| formula | symmetry | case | theory | remark | result | expt. |
|---|---|---|---|---|---|---|
| Sr3Te2Se | P-3m1, trigonal | 600 K | r2SCAN+rVV10 | - | κ_lat 3.0 W/m-K; monoisotopic lattice thermal conductivity 3.0 W/m-K; phonon thermal conductivity κ_ph in grains of size 100 nm 2.4 W/m-K; thermal diffusivity due to phonons 2.5 mm²/s; isochoric heat capacity Cv 1.19 MJ/(m³ K); heat-capacity-weighted mean anharmonic linewidth relative to frequency (%) 2.3 | - |
| TaS3 | C2/m, monoclinic | 300 K | r2SCAN+rVV10 | metallic, and in good metals electrons carry most of the heat; the lattice part leaves out scattering by electrons, so may be too high | κ_lat 7.7 W/m-K; monoisotopic lattice thermal conductivity 7.8 W/m-K; phonon thermal conductivity κ_ph in grains of size 100 nm 4.7 W/m-K; thermal diffusivity due to phonons 4.2 mm²/s; isochoric heat capacity Cv 1.84 MJ/(m³ K); heat-capacity-weighted mean anharmonic linewidth relative to frequency (%) 0.88 | - |
| CoCr(BO3)2 | R-3, rhombohedral | 600 K | r2SCAN+U | - | κ_lat 20 W/m-K; monoisotopic lattice thermal conductivity 20 W/m-K; phonon thermal conductivity κ_ph in grains of size 100 nm 14 W/m-K; thermal diffusivity due to phonons 4.8 mm²/s; isochoric heat capacity Cv 4.15 MJ/(m³ K); heat-capacity-weighted mean anharmonic linewidth relative to frequency (%) 1.6 | - |
| Sc3Te2S2 | C2/m, monoclinic | 300 K | r2SCAN | metallic, and in good metals electrons carry most of the heat; the lattice part leaves out scattering by electrons, so may be too high | κ_lat 6.0 W/m-K; monoisotopic lattice thermal conductivity 6.1 W/m-K; phonon thermal conductivity κ_ph in grains of size 100 nm 3.8 W/m-K; thermal diffusivity due to phonons 3.7 mm²/s; isochoric heat capacity Cv 1.62 MJ/(m³ K); heat-capacity-weighted mean anharmonic linewidth relative to frequency (%) 1.3 | - |
| NiPtF6 | R-3, rhombohedral | 600 K | r2SCAN+U | - | lattice thermal conductivity (κ_l) along [100] 4.7 W/m-K; lattice contribution to the b-axis thermal conductivity 4.7 W/m-K; lattice thermal conductivity κ_l in the c direction 6.4 W/m-K | - |
| Sr2Sb2O7 | Imma | at 300 K | r2SCAN | - | lattice thermal conductivity (κ_l) along [100] 4.2 W/m-K; lattice contribution to the b-axis thermal conductivity 4.5 W/m-K; lattice thermal conductivity κ_l in the c direction 3.8 W/m-K | - |
| andalusite (Al2SiO5) | - | 300 K | r2SCAN | - | lattice thermal conductivity (κ_l) along [100] 8.0 W/m-K; lattice contribution to the b-axis thermal conductivity 13 W/m-K; lattice thermal conductivity κ_l in the c direction 13 W/m-K | thermal conductivity 6.57 W/(m K) (polycrystal, 303 K, steady-state), thermal conductivity 7.58 W/(m K) (andalusite, 293 K) |
| BaCaSi | P4/nmm, tetragonal | 300 K | r2SCAN | - | lattice thermal conductivity (κ_l) along [100] 2.8 W/m-K; lattice contribution to the b-axis thermal conductivity 2.8 W/m-K; lattice thermal conductivity κ_l in the c direction 1.5 W/m-K | - |
| CaMg6VO8 | P4/mmm | at 600 K | r2SCAN+U | - | lattice thermal conductivity (κ_l) along [100] 9.0 W/m-K; lattice contribution to the b-axis thermal conductivity 9.0 W/m-K; lattice thermal conductivity κ_l in the c direction 8.4 W/m-K | - |
| Sr3CoRuO6 | C2/c, monoclinic | 300 K | r2SCAN+U | - | κ_lat 3.1 W/m-K; monoisotopic lattice thermal conductivity 3.2 W/m-K; phonon thermal conductivity κ_ph in grains of size 100 nm 2.4 W/m-K; thermal diffusivity due to phonons 1.2 mm²/s; isochoric heat capacity Cv 2.55 MJ/(m³ K); heat-capacity-weighted mean anharmonic linewidth relative to frequency (%) 3.0 | - |
| SrGe4O9 | P321, trigonal | 600 K | r2SCAN | - | lattice thermal conductivity (κ_l) along [100] 0.98 W/m-K; lattice contribution to the b-axis thermal conductivity 0.98 W/m-K; lattice thermal conductivity κ_l in the c direction 2.3 W/m-K | - |
| YbMoO4Cl | P-1, triclinic | 600 K | r2SCAN | - | lattice thermal conductivity (κ_l) along [100] 1.4 W/m-K; lattice contribution to the b-axis thermal conductivity 1.5 W/m-K; lattice thermal conductivity κ_l in the c direction 1.3 W/m-K | - |
| Al2BiSb | I-42d, tetragonal | 600 K | r2SCAN+rVV10 | - | κ_lat 7.7 W/m-K; monoisotopic lattice thermal conductivity 7.8 W/m-K; phonon thermal conductivity κ_ph in grains of size 100 nm 3.6 W/m-K; thermal diffusivity due to phonons 5.8 mm²/s; isochoric heat capacity Cv 1.33 MJ/(m³ K); heat-capacity-weighted mean anharmonic linewidth relative to frequency (%) 0.81 | - |
| MgTiRhGa | F-43m, cubic | 300 K | r2SCAN | - | κ_lat 9.5 W/m-K; monoisotopic lattice thermal conductivity 9.6 W/m-K; phonon thermal conductivity κ_ph in grains of size 100 nm 7.3 W/m-K; thermal diffusivity due to phonons 3.7 mm²/s; isochoric heat capacity Cv 2.53 MJ/(m³ K); heat-capacity-weighted mean anharmonic linewidth relative to frequency (%) 1.2 | - |
| LaInS3 | P21/m, monoclinic | 600 K | r2SCAN+rVV10 | - | κ_lat 1.4 W/m-K; monoisotopic lattice thermal conductivity 1.4 W/m-K; phonon thermal conductivity κ_ph in grains of size 100 nm 1.1 W/m-K; thermal diffusivity due to phonons 0.90 mm²/s; isochoric heat capacity Cv 1.55 MJ/(m³ K); heat-capacity-weighted mean anharmonic linewidth relative to frequency (%) 6.5 | - |
| Cd2SnGeP4 | I-4, tetragonal | 300 K | r2SCAN | - | lattice thermal conductivity (κ_l) along [100] 14 W/m-K; lattice contribution to the b-axis thermal conductivity 14 W/m-K; lattice thermal conductivity κ_l in the c direction 13 W/m-K | - |
| Cu2Mg(PO4)2 | P1, triclinic | 600 K | r2SCAN | - | κ_lat 3.0 W/m-K; monoisotopic lattice thermal conductivity 3.0 W/m-K; phonon thermal conductivity κ_ph in grains of size 100 nm 2.4 W/m-K; thermal diffusivity due to phonons 0.91 mm²/s; isochoric heat capacity Cv 3.30 MJ/(m³ K); heat-capacity-weighted mean anharmonic linewidth relative to frequency (%) 3.9 | - |
| D019 MoRh3 | P63/mmc | at 600 K | r2SCAN | metallic, and in good metals electrons carry most of the heat; by r2SCAN, their part is 37 W/(m K) at 300 K; the lattice part leaves out scattering by electrons, so may be too high | κ_lat 8.6 W/m-K; monoisotopic lattice thermal conductivity 9.0 W/m-K; phonon thermal conductivity κ_ph in grains of size 100 nm 7.3 W/m-K; thermal diffusivity due to phonons 2.9 mm²/s; isochoric heat capacity Cv 2.91 MJ/(m³ K); heat-capacity-weighted mean anharmonic linewidth relative to frequency (%) 0.83 | - |
| K4BeP2 | R-3m, rhombohedral | 300 K | r2SCAN+rVV10 | - | κ_lat 1.7 W/m-K; monoisotopic lattice thermal conductivity 1.7 W/m-K; phonon thermal conductivity κ_ph in grains of size 100 nm 1.3 W/m-K; thermal diffusivity due to phonons 1.4 mm²/s; isochoric heat capacity Cv 1.20 MJ/(m³ K); heat-capacity-weighted mean anharmonic linewidth relative to frequency (%) 4.0 | - |
| Rb2Zr(IO3)6 | R-3 | at 300 K | r2SCAN | - | lattice thermal conductivity (κ_l) along [100] 1.1 W/m-K; lattice contribution to the b-axis thermal conductivity 1.1 W/m-K; lattice thermal conductivity κ_l in the c direction 1.1 W/m-K | - |
| Zn2BeO3 | Imm2, orthorhombic | 600 K | r2SCAN | - | κ_lat 9.8 W/m-K; monoisotopic lattice thermal conductivity 10 W/m-K; phonon thermal conductivity κ_ph in grains of size 100 nm 7.0 W/m-K; thermal diffusivity due to phonons 2.6 mm²/s; isochoric heat capacity Cv 3.80 MJ/(m³ K); heat-capacity-weighted mean anharmonic linewidth relative to frequency (%) 2.7 | - |
| KNdGeS4 | P21 | at 300 K | r2SCAN+rVV10 | - | lattice thermal conductivity (κ_l) along [100] 1.3 W/m-K; lattice contribution to the b-axis thermal conductivity 1.1 W/m-K; lattice thermal conductivity κ_l in the c direction 0.62 W/m-K | - |
| CdI2 | P-3m1, trigonal | 300 K | r2SCAN+rVV10 | - | lattice thermal conductivity (κ_l) along [100] 1.2 W/m-K; lattice contribution to the b-axis thermal conductivity 1.2 W/m-K; lattice thermal conductivity κ_l in the c direction 0.40 W/m-K | - |
| CoGaCrO4 | P4122, tetragonal | 300 K | r2SCAN+U | - | lattice thermal conductivity (κ_l) along [100] 25 W/m-K; lattice contribution to the b-axis thermal conductivity 25 W/m-K; lattice thermal conductivity κ_l in the c direction 27 W/m-K | - |